rock-salt cesium fluoride
functional: HSE06@PBE
computed band gap: 7.49 eV
expt.: band gap 9.9 eV (rocksalt)

orthorhombic GdRh5H4 (Cccm)
functional: r2SCAN meta-GGA
energy of formation: -0.25 eV/atom

(100) tetragonal In2GaAs3 surface (I-4m2), 6.3 Å film
functional: r2SCAN meta-GGA
computed smallest direct gap: 1.038 eV

monoclinic TaWS4 (Pm), two-dimensional crystal, 1 layer
functional: r²SCAN+D3(BJ)
cleavage energy: 0.49 J/m2

ScB12 (Fm-3m)
functional: r²SCAN, from the Fermi surface
mean plasma frequency: 5.20 eV

rhombohedral RbSn2(PO4)3 (R-3)
functional: r2SCAN meta-GGA
energy of formation: -2.29 eV/atom

Ir/Co4/Cu1/Ag1 stack under −1.5% strain
functional: DFT (PBEsol)
strain energy of magnet and cap: 2.46 J/m²

rock-salt niobium carbide, +1.6% biaxial strain in the (111) plane, other dimensions held
functional: MEAM (force field)
lowest optical phonon at the zone centre (negative if imaginary): 515.6 cm⁻¹

orthorhombic LaPdSi2 (Cmcm)
functional: DFT (PBE)
volume: 19.8 Å³/atom

orthorhombic lithium metatitanate (Cmc21)
functional: r2SCAN meta-GGA
volume: 11.0 Å³/atom
expt.: Li2TiO3 (C2/c): volume 8.86 Å³/atom (diffraction)

cubic Cs2AgGdBr6 (Fm-3m)
functional: DFT (PBEsol)
density: 4.86 g/cm³

cubic cadmium sulfide (F-43m)
functional: DFT (PBE)
mean electron mass: 0.12 m_e
expt.: CdS (wurtzite, zincblende): electron mass 0.21 m_e (300 K)

HgInCl4 (P-1)
functional: HSE06 hybrid DFT
computed band gap: 3.77 eV

rhombohedral AgSbPoI2 (R3m)
functional: HSE06+D3
net moment: 0.00 μB/atom

monoclinic AlInPAs (Cm)
functional: GFN1-xTB (tight binding)
volume: 23.6 Å³/atom

trigonal Cu2MgHfSe4 (P-3m1)
functional: r2SCAN meta-GGA
net moment: 0.00 μB/atom

orthorhombic lithium magnesium germanate (C2221)
functional: evGW0
computed band gap: 7.27 eV
expt.: Li2MgGeO4 (orthorhombic Pmn2_1, Pmn21): band gap 5.47 eV (powder, 300 K, diffuse reflectance spectroscopy)

MnTcCl5 (C2/m)
functional: r²SCAN+U+rVV10
largest atomic moment: 4.43 μB
magnetisation: 0.00 T
lead of parallel spins over the best other order: -21 meV per magnetic atom

(112) tetragonal AcPd2Cd2 surface (I4/mmm)
functional: RPBE
adsorption energy of H by RPBE: -0.17 eV
adsorption energy of CO by RPBE: -0.72 eV
adsorption energy of H less that of CO by RPBE: 0.54 eV

tetragonal NbGaAl2 (I4/mmm)
functional: DFT (PBEsol)
resistivity at 300 K of a square wire 8 nm wide: 67.0 μΩ cm

double perovskite strontium zinc tungstate (P21/c)
functional: DD-r²SCANH with spin-orbit coupling
excess of the least direct gap over the band gap by DD-r2SCANH: 0.13 eV

A-lanthanum oxide, +1.5% biaxial strain in the (0001) plane
functional: DFT (PBEsol)
static permittivity: 28.4
expt.: unstrained La2O3 (hexagonal, P-3m1): static permittivity 30

zinc-blende ZnS (F-43m), +1.5% biaxial strain in the (001) plane
functional: HSE06@PBE
computed smallest direct gap: 3.255 eV
expt.: unstrained ZnS (sphalerite, F-43m): band gap 3.6 eV

cubic LiAgPo (F-43m)
functional: r²SCAN+rVV10
bulk modulus: 38 GPa